{"compound": "zincblende gallium bismuthide", "method": "HSE", "calculated E_gap [eV]": 0.00}
{"compound": "In5P2As3", "space_group": "I-4m2", "system": "on the lattice of In5P2Sb3", "method": "LDA", "calculated E_gap [eV]": 0.00, "expt.": "In5P2As3 (alloy, F-43m): band gap 0.79 eV (film, 77 K, photoluminescence)"}
{"compound": "tetragonal Ba1 Ni1 Sn3", "space_group": "I4mm", "method": "GGA-PBEsol", "calculated E_gap [eV]": 0.00}
{"compound": "tetragonal La1 P1 Pd2 Sn1", "space_group": "P4/nmm", "method": "HSE", "calculated E_gap [eV]": 0.00}